Computed values

orthorhombic potassium sodium niobate [Imm2]
functional: r2SCAN meta-GGA
formation enthalpy: -2.75 eV/atom

rock-salt CsF [Fm-3m], gap: HSE06, wavelength: 589, thickness: 500
functional: an independent-particle absorption spectrum (r2SCAN, shifted to HSE06's gap)
calculated offset of the absorption edge above Eg: 0.56 eV
polarization-dependent absorption edge shift: 0.00 eV

orthorhombic Ca₆SiN₂Se [Imm2]
functional: HSE06 hybrid DFT
calculated energy band gap: 1.06 eV

CoRh2Se4 [Fd-3m]
functional: r2SCAN meta-GGA
maximum local magnetic moment: 2.11 μB
μ0M: 0.00 T
min(E_non-FM) − EFM: -133 meV per magnetic atom

rhombohedral Mg₂AlCr₃O₈ [R-3m]
functional: HSE06 hybrid DFT
calculated smallest valence-to-conduction band separation at the same k-point: 4.95 eV
mass density: 4.23 g/cm^3

orthorhombic ordered Si₀.₅Ge₀.₅ [Pmma]
functional: DFT (PBEsol)
formation enthalpy: 0.01 eV/atom

monoclinic Co₅F₁₂ [P2/m]
functional: r2SCAN+U
formation enthalpy: -2.20 eV/atom

trigonal YInP₂ [P3m1], gap: HSE06, wavelength: 589, thickness: 500
functional: r2SCAN+rVV10
calculated EP at the smallest direct gap: 4.67 eV

delafossite YCuO₂ [R-3m]
functional: r2SCAN meta-GGA
atomic volume: 15.3 A^3/atom

CdAs2 [I4122], at 0.5 GPa
functional: DFT (PBEsol)
remark: doubtful: the gap is so narrow that the bands may be inverted
directional harmonic mean hole mass ⟨1/mh*⟩⁻¹: 0.165 m_0
experimental value: CdAs2 (tetragonal, I4122) at ambient pressure: hole mass = 0.094 m_e (single crystal, longitudinal, cyclotron resonance)

PbScO2F [P4mm]
functional: r2SCAN meta-GGA
formation enthalpy: -2.92 eV/atom

cubic sodium iodide [Fm-3m], -4.5% uniaxial strain along [111], other dimensions held
functional: PBE+D3
lowest zone-center optical phonon frequency (negative if imaginary): 134.8 cm⁻¹

YCo9Si4 [I4/mcm]
functional: r2SCAN meta-GGA
mass density: 7.20 g/cm^3
energy relative to competing phases: 9 meV/atom
cohesive energy Ec: 5.07 eV/atom
D(EF): 0.33 per eV per atom

cubic Pb₂Si [Fm-3m]
functional: DFT (PBEsol)
atomic volume: 28.3 A^3/atom

rhombohedral ScSbSeTe₂ [R3m], 2D sheet, 3 layers
functional: PET-MAD-S 1.6+D3(BJ) (machine-learned potential)
cleavage energy: 0.47 J m-2

α-germanium nitride
functional: HSE06 hybrid DFT
calculated largest energy gap near the Fermi level: 3.347 eV
calculated energy gap between occupied and unoccupied states: 3.347 eV

tetragonal cerium oxychloride [P4/nmm]
functional: r2SCAN+U
calculated smallest valence-to-conduction band separation at the same k-point: 1.29 eV
experimental value: band gap = 3.05 eV (optical)

LaRuGa [P4/nmm]
functional: PET-MAD-S 1.6 (machine-learned potential)
lowest zone-center optical phonon frequency (negative if imaginary): 70.89 cm⁻¹

zinc-blende gallium nitride, temperature: 300, bands: hse06, carriers: electrons, doping: 19
functional: r2SCAN's bands fitted to HSE06's (with spin-orbit coupling)
band-gap energy of the bands employed, from HSE06 with spin-orbit coupling (SOC): 3.00 eV

tetragonal Na₂BaGeTe₄ [I-42m]
functional: r2SCAN+rVV10
mass density: 4.94 g/cm^3
energy relative to competing phases: 10 meV/atom
cohesive energy Ec: 3.33 eV/atom

orthorhombic ZrScNi₄Si₄ [Cmmm]
functional: DFT (PBEsol)
mass density: 5.956 g/cm^3
average distance from each atom to its closest neighbor: 2.377 Å
length of lattice vector a: 5.293 Å
b-axis lattice constant: 9.607 Å
c: 5.299 Å
mean nearest-neighbour (NN) distance of scandium for a coordination number of 16: 2.968 Å

orthorhombic InAlPAs [Pmm2], -1.5% biaxial strain in the (001) plane
functional: RPBE
directional harmonic mean hole mass ⟨1/mh*⟩⁻¹: 0.172 m_0
strain energy: 3.469 meV/atom
average in-plane stress (σxx + σyy)/2 (tensile > 0): -1.472 GPa

triclinic Li₄CuAlSe₄ [P-1]
functional: r2SCAN+rVV10
calculated energy band gap: 2.62 eV

triclinic Y₁₀Mg₁₁In₁₂O₄₄ [P1]
functional: r2SCAN meta-GGA
mass density: 5.20 g/cm^3
energy relative to competing phases: 43 meV/atom
cohesive energy Ec: 5.56 eV/atom

wurtzite beryllium telluride [P6₃mc], +0.75% uniaxial strain along [11-20]
functional: DFT (PBEsol)
ε(0): 8.4

monoclinic Co₆H [C2/m]
functional: r2SCAN meta-GGA
mass density: 8.74 g/cm^3
D(EF): 0.631 per eV per atom

cubic Y₄BiAs₃ [Pm-3m]
functional: LAK
remark: doubtful: it includes the strain energy of another functional's geometry
ΔE_mix vs. Fm-3m YAs and Fm-3m YBi: 80.72 meV/atom

B2 CuPd
functional: DFT (PBEsol)
average electron speed at the Fermi level: 3.686 10⁵ m/s
G_Hill: 53.34 GPa
E_VRH: 146.0 GPa
elastic constant C11: 208.8 GPa
elastic constant C12: 173.1 GPa
elastic constant C44: 106.3 GPa

CaPt6B3 [P-3m1]
functional: r2SCAN meta-GGA
mass density: 13.14 g/cm^3
cohesive energy Ec: 5.97 eV/atom
D(EF): 0.32 per eV per atom

BAs doped to 10^19.05 cm⁻³ with beryllium and grown at 900 °C in 10^0 bar of hydrogen with the anion chemical potential a fraction 1 of the way from the anion-poor to the anion-rich limit
functional: VASP (PBEsol)
remark: in holes, at the solubility limit
doping limit in cm⁻³ (log10): 19.87

trigonal ThAl₂Si [P-3m1]
functional: r2SCAN meta-GGA
mass density: 5.93 g/cm^3
energy relative to competing phases: 48 meV/atom
cohesive energy Ec: 4.85 eV/atom
D(EF): 0.28 per eV per atom

orthorhombic YSBr [Pmmn]
functional: HSE06 hybrid DFT
calculated smallest valence-to-conduction band separation at the same k-point: 3.88 eV